{"formula": "C9H20Br4ClN (I-4, Z = 2, 123 K, diffraction)", "source": "experimental", "unit-cell volume": "785.5 Å³, or 11.22 Å³ per atom"}
{"formula": "CuPd (Pm-3m, 2 atoms per cell)", "source": "experimental", "unit-cell volume": "26.68 Å³, or 13.34 Å³ per atom"}
{"formula": "Te2Os (Pa-3, 12 atoms per cell, diffraction)", "source": "experimental", "unit-cell volume": "258.4 Å³, or 21.53 Å³ per atom"}
{"formula": "TlNi2Se2 (I4/mmm, Z = 2, diffraction)", "source": "experimental", "unit-cell volume": "202.8 Å³, or 20.28 Å³ per atom"}
{"formula": "CsFeF4 (P4/nmm, Z = 4, single crystal, single-crystal X-ray diffraction)", "source": "experimental", "unit-cell volume": "397.5 Å³, or 16.56 Å³ per atom"}
{"formula": "UOS (tetragonal, P4/nmm, 6 atoms per cell)", "source": "experimental", "unit-cell volume": "98.5 Å³, or 16.42 Å³ per atom"}
{"formula": "AlInCl4 (Pnma, 24 atoms per cell, 298 K, diffraction)", "source": "experimental", "unit-cell volume": "714.7 Å³, or 29.78 Å³ per atom"}
{"formula": "Hf2CuSb3 (P-4m2, Z = 1, diffraction)", "source": "experimental", "unit-cell volume": "132.2 Å³, or 22.03 Å³ per atom"}
{"formula": "Ge2Sb2Te5 (hexagonal, P-3m1, 9 atoms per cell)", "source": "experimental", "unit-cell volume": "264.4 Å³, or 29.37 Å³ per atom"}
{"formula": "Ba5Cd2Sb4O2 (C2/m, Z = 2, 200 K, diffraction)", "source": "experimental", "unit-cell volume": "766.3 Å³, or 29.47 Å³ per atom"}
{"formula": "YReB4 (Pbam, Z = 4, single crystal, single-crystal X-ray diffraction)", "source": "experimental", "unit-cell volume": "248.1 Å³, or 10.34 Å³ per atom"}
{"formula": "DyMn6Ge6 (P6/mmm, Z = 1, diffraction)", "source": "experimental", "unit-cell volume": "191.5 Å³, or 14.73 Å³ per atom"}